DFT results

crystal, symmetry, method, cell volume per atom [Å3/atom], lab value
Pd-Ga compound PdGa, Pm-3m, DFT-PBEsol, 14.4, "PdGa (P213): volume 14.68 Å³/atom (295 K, diffraction)"